Computed values

crystal; space group; system; functional; remark; result; observed
RbKEu₂Bi₂; P4mm; -; r2SCAN+rVV10; -; net moment 2.33 μB/atom; -
CdInVF₆; C2; -; r2SCAN+U shifted to the HSE06 gap; -; "refractive index at 589 nm (at 38° from c) 1.64; refractive index at 589 nm (at 38° from a) 1.66; refractive index at 589 nm (along b) 1.66"; -
MoZrTi₂O₈; P422; at p = 3 GPa; PBEsol; -; volume 9.9 Å³/atom; -
Mg₁₀ZnIn₆; P3̄1m; -; r2SCAN; -; "interband ε2 (0.5 eV) 170; interband ε2 (0.75 eV) 72; interband ε2 (1 eV) 54; interband ε2 (1.25 eV) 41; interband ε2 (1.5 eV) 34; interband ε2 (2 eV) 17"; -
AlV₂Se₄; Fd3̄m; -; r2SCAN; -; "field gradient Vzz (Al) 0.03 ×10²¹ V/m²; field gradient Vzz (V) -1.02 ×10²¹ V/m²; field gradient's asymmetry (V) 0.25; quadrupole coupling size (V) 1.29 MHz; highest NQR line (V) 0.274 MHz; field gradient Vzz (Se) 13.2 ×10²¹ V/m²"; -
LiBi₄Ta₃O₁₄; C2/c; -; r2SCAN+D3(BJ); -; theoretical band gap 3.67 eV; band gap = 3.5 eV (UV-visible spectra)
KBe₂(BO₃)F₂; R3̄c; -; r2SCAN; -; "nearest neighbours (B–O) 1.37 Å; nearest neighbours (Be–F) 1.52 Å; nearest neighbours (K–F) 2.74 Å"; -
Cs₂LuF₅; C2/m; -; r2SCAN; -; volume 20.8 Å³/atom; -
alpha-quartz SiO₂; P3₂21; As_Si; DD-RSH-CAM; -; "zero phonon line (hole capture at charge 0) 6.81 eV; relaxation energy (hole capture at charge 0) 3.21 eV; mean phonon energy (hole capture at charge 0) 70 meV; lower bound on the Huang Rhys factor (hole capture at charge 0) 45.9; classical barrier to nonradiative capture (hole capture at charge 0) 1.01 eV; emission peak if radiative (hole capture at charge 0) 3.60 eV"; -
tetragonal CuAlS₂ (110) with a rhombohedral Bi (0001) overlayer; -; -; r2SCAN+rVV10 with HSE06 band edges; this method failed a lab check: a barrier's change between two metals on one substrate; "electron barrier 1.53 eV; hole barrier 1.60 eV"; -
monoclinic BaBiO₃; C2/m; under uniaxial strain of -3% in the [001] direction; HSE06; -; "theoretical smallest direct gap 1.962 eV; energy relative to the unstrained cell 7.465 meV/atom; uniaxial stress, positive in tension -4.779 GPa"; -
Ca₂Pd₃Si; R3̄m; -; r2SCAN; metallic, and in good metals electrons carry most of the heat; "electronic thermal conductivity by Wiedemann Franz at 300 K 61 W/(m K); bulk over shear modulus 2.59; longitudinal sound speed 4.92 km/s; transverse sound speed 2.48 km/s; mean sound speed 2.79 km/s; Debye temperature 315 K; minimum lattice thermal conductivity 0.80 W/(m K)"; -